- orthorhombic Y<sub>6</sub>MgRu<sub>5</sub> [Immm, #71]: r2SCAN energy above hull (E<sub>hull</sub>) 31 meV/atom, energy of cohesion 5.11 eV per atom, total DOS at the Fermi energy 0.57 per eV per atom, bare Sommerfeld coefficient 16.0 mJ/(mol K²), density 7.20 g/cm3
- MnFeGe [Pnma]: r2SCAN energy above hull (E<sub>hull</sub>) 0.0 meV/atom, energy of cohesion 4.08 eV per atom, total DOS at the Fermi energy 0.31 per eV per atom, bare Sommerfeld coefficient 2.19 mJ/(mol K²), density 7.62 g/cm3
- rhombohedral Ni<sub>3</sub>In<sub>2</sub>Te<sub>2</sub> [R-3m, #166]: r2SCAN energy above hull (E<sub>hull</sub>) 136 meV/atom, energy of cohesion 3.47 eV per atom, total DOS at the Fermi energy 0.49 per eV per atom, bare Sommerfeld coefficient 8.12 mJ/(mol K²), density 8.16 g/cm3, formation energy per atom including spin-orbit coupling -0.134 eV per atom
- monoclinic Rb<sub>3</sub>Mn<sub>2</sub>Cl<sub>8</sub> [C2/m, #12]: r2SCAN+U+rVV10 energy above hull (E<sub>hull</sub>) 93 meV/atom, total DOS at the Fermi energy 0.30 per eV per atom, bare Sommerfeld coefficient 9.4 mJ/(mol K²), density 2.79 g/cm3
- BaHg2Tl2 [P42/mnm]: r2SCAN energy above hull (E<sub>hull</sub>) 0.0 meV/atom, energy of cohesion 1.82 eV per atom, total DOS at the Fermi energy 0.42 per eV per atom, bare Sommerfeld coefficient 5.00 mJ/(mol K²), density 10.32 g/cm3, formation energy per atom including spin-orbit coupling -0.433 eV per atom
- trigonal Cu<sub>10</sub>GaAl<sub>6</sub> [P-31m, #162]: r2SCAN energy above hull (E<sub>hull</sub>) 86 meV/atom, energy of cohesion 3.86 eV per atom, total DOS at the Fermi energy 0.20 per eV per atom, bare Sommerfeld coefficient 8.2 mJ/(mol K²), density 6.50 g/cm3
- rhombohedral HfAu<sub>4</sub>Zn<sub>2</sub> [R-3m, #166]: r2SCAN energy above hull (E<sub>hull</sub>) 103 meV/atom, energy of cohesion 3.57 eV per atom, total DOS at the Fermi energy 0.40 per eV per atom, bare Sommerfeld coefficient 6.58 mJ/(mol K²), density 14.72 g/cm3, formation energy per atom including spin-orbit coupling -0.299 eV per atom
- rhombohedral Ba<sub>2</sub>Pt<sub>6</sub>SiAs [R-3m, #166]: r2SCAN energy above hull (E<sub>hull</sub>) 47 meV/atom, energy of cohesion 5.39 eV per atom, total DOS at the Fermi energy 0.38 per eV per atom, bare Sommerfeld coefficient 8.9 mJ/(mol K²), density 12.08 g/cm3, formation energy per atom including spin-orbit coupling -0.767 eV per atom
- rhombohedral Ni<sub>4</sub>GaAl<sub>3</sub> [R3, #146]: r2SCAN energy above hull (E<sub>hull</sub>) 27 meV/atom, energy of cohesion 4.61 eV per atom, total DOS at the Fermi energy 0.29 per eV per atom, bare Sommerfeld coefficient 5.52 mJ/(mol K²), density 6.65 g/cm3
- La6NiBi2 [P-62m]: r2SCAN+rVV10 energy above hull (E<sub>hull</sub>) 40 meV/atom, energy of cohesion 4.58 eV per atom, total DOS at the Fermi energy 0.77 per eV per atom, bare Sommerfeld coefficient 16.38 mJ/(mol K²), density 7.61 g/cm3, formation energy per atom including spin-orbit coupling -0.640 eV per atom
- NiAs-type chromium monoantimonide (CrSb): r2SCAN energy above hull (E<sub>hull</sub>) 0.0 meV/atom, energy of cohesion 3.16 eV per atom, total DOS at the Fermi energy 0.41 per eV per atom, bare Sommerfeld coefficient 1.92 mJ/(mol K²), density 6.91 g/cm3, formation energy per atom including spin-orbit coupling -0.147 eV per atom [lab value: Sommerfeld coefficient 4 mJ/(mol K²) (from 0.45 to 20 K, from the heat capacity, on a single crystal), density 7.11 g/cm³ (hexagonal, 298 K), formation enthalpy -6 kJ/mol (at 298 K, by direct synthesis calorimetry)]
- tetragonal ScTi<sub>3</sub>Cu<sub>2</sub> [P4mm, #99]: r2SCAN energy above hull (E<sub>hull</sub>) 77 meV/atom, energy of cohesion 4.38 eV per atom, total DOS at the Fermi energy 0.77 per eV per atom, bare Sommerfeld coefficient 10.92 mJ/(mol K²), density 5.39 g/cm3
- tetragonal TaNb<sub>2</sub>Mn [I4/mmm, #139]: r2SCAN energy above hull (E<sub>hull</sub>) 103 meV/atom, energy of cohesion 5.98 eV per atom, total DOS at the Fermi energy 0.67 per eV per atom, bare Sommerfeld coefficient 6.32 mJ/(mol K²), density 10.86 g/cm3, formation energy per atom including spin-orbit coupling 0.032 eV per atom
- triclinic Ta<sub>2</sub>Nb<sub>5</sub>Pd<sub>2</sub> [P-1, #2]: r2SCAN energy above hull (E<sub>hull</sub>) 46 meV/atom, energy of cohesion 6.39 eV per atom, total DOS at the Fermi energy 0.91 per eV per atom, bare Sommerfeld coefficient 19.35 mJ/(mol K²), density 11.14 g/cm3, formation energy per atom including spin-orbit coupling -0.137 eV per atom
- rhombohedral Co<sub>2</sub>NiIrGa<sub>4</sub> [R-3m, #166]: r2SCAN energy above hull (E<sub>hull</sub>) 37 meV/atom, energy of cohesion 4.38 eV per atom, total DOS at the Fermi energy 0.23 per eV per atom, bare Sommerfeld coefficient 4.40 mJ/(mol K²), density 10.71 g/cm3, formation energy per atom including spin-orbit coupling -0.301 eV per atom
- tetragonal CaLaRu<sub>2</sub>Sn<sub>2</sub> [P4mm, #99]: r2SCAN energy above hull (E<sub>hull</sub>) 47 meV/atom, energy of cohesion 4.72 eV per atom, total DOS at the Fermi energy 0.59 per eV per atom, bare Sommerfeld coefficient 8.34 mJ/(mol K²), density 6.98 g/cm3, formation energy per atom including spin-orbit coupling -0.531 eV per atom
- orthorhombic Nb<sub>3</sub>O<sub>8</sub> [Pmma, #51]: r2SCAN energy above hull (E<sub>hull</sub>) 113 meV/atom, energy of cohesion 6.47 eV per atom, total DOS at the Fermi energy 0.22 per eV per atom, bare Sommerfeld coefficient 5.6 mJ/(mol K²), density 4.55 g/cm3
- orthorhombic PtCu<sub>6</sub>Au<sub>5</sub> [Immm, #71]: r2SCAN energy above hull (E<sub>hull</sub>) 0.0 meV/atom, energy of cohesion 3.93 eV per atom, total DOS at the Fermi energy 0.24 per eV per atom, bare Sommerfeld coefficient 6.6 mJ/(mol K²), density 15.1 g/cm3, formation energy per atom including spin-orbit coupling -0.098 eV per atom
- tetragonal Zr<sub>6</sub>CON [P4<sub>2</sub>nm, #102]: r2SCAN energy above hull (E<sub>hull</sub>) 31 meV/atom, energy of cohesion 6.85 eV per atom, total DOS at the Fermi energy 0.47 per eV per atom, bare Sommerfeld coefficient 9.90 mJ/(mol K²), density 6.63 g/cm3
- LaRhPdSnAs [P4/nmm]: r2SCAN energy above hull (E<sub>hull</sub>) 58 meV/atom, energy of cohesion 4.90 eV per atom, total DOS at the Fermi energy 0.47 per eV per atom, bare Sommerfeld coefficient 5.55 mJ/(mol K²), density 8.63 g/cm3, formation energy per atom including spin-orbit coupling -0.973 eV per atom
- monoclinic Ca<sub>3</sub>NiPd [P2<sub>1</sub>/m, #11]: r2SCAN energy above hull (E<sub>hull</sub>) 35 meV/atom, energy of cohesion 3.34 eV per atom, total DOS at the Fermi energy 0.50 per eV per atom, bare Sommerfeld coefficient 5.85 mJ/(mol K²), density 3.80 g/cm3
- Ni10HfSr [Pmmm, No. 47]: r2SCAN energy above hull (E<sub>hull</sub>) 57 meV/atom, energy of cohesion 4.68 eV per atom, total DOS at the Fermi energy 0.76 per eV per atom, bare Sommerfeld coefficient 21.5 mJ/(mol K²), density 8.92 g/cm3, formation energy per atom including spin-orbit coupling -0.120 eV per atom
- RhY4SeS2 [P2/m, No. 10]: r2SCAN energy above hull (E<sub>hull</sub>) 52 meV/atom, energy of cohesion 5.61 eV per atom, total DOS at the Fermi energy 0.61 per eV per atom, bare Sommerfeld coefficient 11.52 mJ/(mol K²), density 5.50 g/cm3
- tetragonal Mn<sub>2</sub>Pt<sub>9</sub>Al [P4/mmm, #123]: r2SCAN energy above hull (E<sub>hull</sub>) 8 meV/atom, energy of cohesion 5.68 eV per atom, total DOS at the Fermi energy 0.75 per eV per atom, bare Sommerfeld coefficient 21.2 mJ/(mol K²), density 17.62 g/cm3, formation energy per atom including spin-orbit coupling -0.556 eV per atom
- TiCo4Pt [F-43m]: r2SCAN energy above hull (E<sub>hull</sub>) 53 meV/atom, energy of cohesion 5.16 eV per atom, total DOS at the Fermi energy 1.11 per eV per atom, bare Sommerfeld coefficient 15.66 mJ/(mol K²), density 10.73 g/cm3, formation energy per atom including spin-orbit coupling -0.280 eV per atom
- KEuSiSe4 [P21/m]: r2SCAN+rVV10 energy above hull (E<sub>hull</sub>) 4 meV/atom, energy of cohesion 4.01 eV per atom, total DOS at the Fermi energy 0.62 per eV per atom, bare Sommerfeld coefficient 10.29 mJ/(mol K²), density 4.60 g/cm3
- V2Fe3Rh3 [Pmmm]: r2SCAN energy above hull (E<sub>hull</sub>) 42 meV/atom, energy of cohesion 5.22 eV per atom, total DOS at the Fermi energy 0.75 per eV per atom, bare Sommerfeld coefficient 14.08 mJ/(mol K²), density 9.16 g/cm3
- cubic La<sub>3</sub>MgCo [Pm-3m, #221]: r2SCAN energy above hull (E<sub>hull</sub>) 55 meV/atom, energy of cohesion 3.68 eV per atom, total DOS at the Fermi energy 1.18 per eV per atom, bare Sommerfeld coefficient 13.95 mJ/(mol K²), density 5.30 g/cm3
- orthorhombic YZr<sub>2</sub>In [Cmcm, #63]: r2SCAN energy above hull (E<sub>hull</sub>) 41 meV/atom, energy of cohesion 4.78 eV per atom, total DOS at the Fermi energy 0.75 per eV per atom, bare Sommerfeld coefficient 7.04 mJ/(mol K²), density 6.16 g/cm3
- YCoPdGe2 [I-4m2]: r2SCAN energy above hull (E<sub>hull</sub>) 9 meV/atom, energy of cohesion 4.83 eV per atom, total DOS at the Fermi energy 0.37 per eV per atom, bare Sommerfeld coefficient 4.40 mJ/(mol K²), density 7.71 g/cm3
- AuSr2Te [Cmcm, No. 63]: r2SCAN+rVV10 energy above hull (E<sub>hull</sub>) 91 meV/atom, energy of cohesion 3.87 eV per atom, total DOS at the Fermi energy 0.43 per eV per atom, bare Sommerfeld coefficient 4.08 mJ/(mol K²), density 6.22 g/cm3, formation energy per atom including spin-orbit coupling -1.315 eV per atom
- monoclinic Y<sub>4</sub>GaSbTe<sub>2</sub> [P2/m, #10]: r2SCAN+rVV10 energy above hull (E<sub>hull</sub>) 27 meV/atom, energy of cohesion 4.87 eV per atom, total DOS at the Fermi energy 0.25 per eV per atom, bare Sommerfeld coefficient 4.80 mJ/(mol K²), density 5.83 g/cm3, formation energy per atom including spin-orbit coupling -1.345 eV per atom